With r2SCAN+U, we obtain for Sr3WO6 (strontium tungsten oxide) (C2/c) a V/N of 14.4 Å^3/atom.
Calculations on holes in huntite-type DyAl3(BO3)4 with HSE06 hybrid DFT (remark: The holes are so heavy that they may hop rather than move in bands, which the calculation assumes) yield an absolute Seebeck coefficient S(T = 300 K) at doping level N = 1e+18 cm⁻³ of 829 μV K⁻¹, an absolute Seebeck coefficient S(T = 300 K) at doping level N = 1e+19 cm⁻³ of 631 μV K⁻¹, an absolute Seebeck coefficient S(T = 300 K) at doping level N = 1e+20 cm⁻³ of 432 μV K⁻¹ and an absolute Seebeck coefficient S(T = 300 K) at doping level N = 1e+21 cm⁻³ of 232 μV K⁻¹.
Calculations on K3ZrS3 (potassium zirconium sulfide) (C2/m) with r2SCAN+rVV10 yield an electron effective mass at 6° from [10−1] of 0.62 m0, a conduction-band effective mass along b of 0.96 m0 and an electron effective mass along [101] of 1.3 m0.
Calculations on Pt (100) on top of Lu2O3 (100) with r2SCAN+rVV10 (remark: this method failed a lab check: work of separation) yield a work of interfacial separation of 1.70 J/m2.
With r2SCAN+rVV10 with HSE06 band edges, we obtain for a Si self-interstitial in Tb2SiCl2 (P-3m1) (under the most favorable growth conditions for the defect) (remark: further charges may be stable) a defect formation energy at mid-gap of 1.98 eV.
With r2SCAN meta-GGA, we obtain for BiCdIrO6 (bismuth cadmium iridium oxide) (P-31c) a me* of 0.89 m0.
Calculations on Mg3V2O8 (magnesium vanadium oxide) (Cmce) with DFT-LDA yield a V/N of 10.8 Å^3/atom.
Calculations on AsOF (P21) with r2SCAN+rVV10 and r2SCAN yield a largest thickness-shear coupling k² of 10.9 %, a maximum clamped-film piezoelectric constant e31,f of 0.23 C/m² and a max. energy harvesting FoM of 0.81 GPa.
With HSE06 hybrid DFT, we obtain for Sc2Ti2O7 (scandium titanium oxide) (C2/m) a calculated energy gap of 5.44 eV.
With DFT (PBEsol), we obtain for Li4Ag3AuS4 (lithium silver gold sulfide) (C2/m) a mean high-frequency relative permittivity of 6.190 and a static refractive index n(0) averaged over directions of 2.488.
With MS-B86bl, we obtain for intermetallic Nb6MnRh (Pm-3) an average DOS within approximately ±0.4 eV of the Fermi level of 0.877 states/eV per atom.
Calculations on gamma-TiAl with r2SCAN meta-GGA yield a second-highest principal plasma energy divided by the highest of 1, a total solar absorptance of a smooth, flat surface of 43 %, a visible light transmittance of a film 200 nm thick of 0.00 %, a plasmonic FOM (−Re ε/Im ε) at 555 nm of 0.00, a spectral reflectance at 555 nm of 50 % and a reflectivity difference ΔR between polarisations at λ = 555 nm of 1 points.
Calculations on intermetallic Sr2CaPd2 (P4/mbm) with r2SCAN meta-GGA yield a small-sphere absorption in water over the 400–700 nm range of 28 μm²/μm³ and a small-sphere absorption in water over the 700–1350 nm range of 7.1 μm²/μm³.
With r2SCAN meta-GGA, we obtain for the (221) facet of Sc6Ta2C7 (scandium tantalum carbide) (C2/m) an E_vac − EF of 3.86 eV.
Calculations on intermetallic Mg12InSn3 (P4/mmm) with r2SCAN meta-GGA yield a minimum magnesium–indium bond distance d_min of 3.15 Å, a nearest-neighbour spacing d(Mg–Mg) of 3.15 Å and a minimum magnesium–tin bond distance d_min of 3.15 Å.
Calculations on KBaNpS4 (potassium barium neptunium sulfide) (I4mm) with r2SCAN+rVV10 yield a net spin moment of 0.00 μB per atom.
With PET-MAD-S 1.6 (machine-learned potential), we obtain for SrAuP (strontium gold phosphide) (P-6m2) an elastic modulus C44 of 34.64 GPa, a Poisson's ratio (Hill) of 0.237, a longitudinal sound speed in the polycrystalline material of 3.977 km s⁻¹, an aggregate shear-wave velocity VS of 2.335 km s⁻¹ and a Debye temperature from elastic wave velocities of 270.2 K.
With r2SCAN meta-GGA, we obtain for the (001) facet of Sc3Hf2N4 (scandium hafnium nitride) (C2/m) a surface energy of 2.14 J/m2.
Calculations on TlLaTiO4 (thallium lanthanum titanium oxide) (P4/nmm) with r2SCAN meta-GGA yield a r2SCAN gap without SOC of 2.68 eV.
With HSE06 hybrid DFT, we obtain for LaPdScSe3 (lanthanum palladium scandium selenide) (P2_1/m) a calculated energy gap of 0.22 eV.
Calculations on La3Se2SF3 (R32) with HSE06 hybrid DFT yield a calculated lowest direct bandgap of 2.297 eV.
Calculations on intermetallic CaLaRh4In2 (P-6m2) with r2SCAN meta-GGA yield a mean atoms-in-molecules (AIM) charge on Ca of 1.39 e, a mean atoms-in-molecules (AIM) charge on La of 1.41 e, a mean atoms-in-molecules (AIM) charge on Rh of -0.84 e and a mean atoms-in-molecules (AIM) charge on In of 0.29 e.
Calculations on CsCrP2O2Se4S (C2) with r2SCAN+rVV10 yield a hole effective mass at 17° from the a axis of 0.55 m0 and a hole effective mass at 17° from the normal to the ab plane of 11 m0.
Calculations on In3Al3P2Sb4 (P3m1) with PET-OMAD-S (machine-learned potential) yield a frequency of the lowest Γ-point optical mode (negative values denote imaginary frequencies) of 27.46 cm^-1.
With r2SCAN meta-GGA, we obtain for the (120) surface of LuFe4Ge2 (Pnnm) a surface energy of 1.74 J/m2.
Calculations on intermetallic Nb2Ru3Al (P4/mmm) with r2SCAN meta-GGA yield a formation enthalpy of -0.51 eV/atom.
With a dielectric-dependent hybrid+SOC, we obtain for β-Ga2O3/β-Al1.25In0.25Ga0.5O3 on β-Al1.25In0.5Ga0.25O3(010) a conduction band offset ΔEc (positive if lower in the first layer) of 0.745 eV, a calculated band gap of the first layer of 5.001 eV and a calculated band gap of the second layer of 5.891 eV.
With r2SCAN+rVV10, we obtain for Ca2LaCuSe4 (calcium lanthanum copper selenide) (Cmcm) a minimum copper–selenium bond distance d_min of 2.44 Å, a minimum calcium–selenium bond distance d_min of 2.84 Å and a minimum lanthanum–selenium bond distance d_min of 3.02 Å.
With r2SCAN meta-GGA, we obtain for scheelite-type ScVO4 a calculated energy gap of 2.73 eV. In experiments on ScVO4 (I41/amd), the optical gap is 3.49 eV (77 K, lowest band of the luminescence excitation spectrum).
Calculations on Cs3BiSe3 (cesium bismuth selenide) (P2_13) with r2SCAN+rVV10 (remark: without LO-TO splitting) yield a top zone-centre optical mode of 197 cm^-1.
Calculations on CsCl-type TaMo with r2SCAN meta-GGA yield a crystal density of 13.83 g/cc, a decomposition energy ΔEd (compound minus competing phases) of -8 meV per atom, an atomisation energy per atom of 6.99 eV/atom and a Fermi-level density of states of 0.57 per eV per atom.
Calculations on Zr2ON2 (P1) with r2SCAN meta-GGA yield an E_hull of 61 meV per atom, an atomisation energy per atom of 7.10 eV/atom and a crystal density of 6.20 g/cc.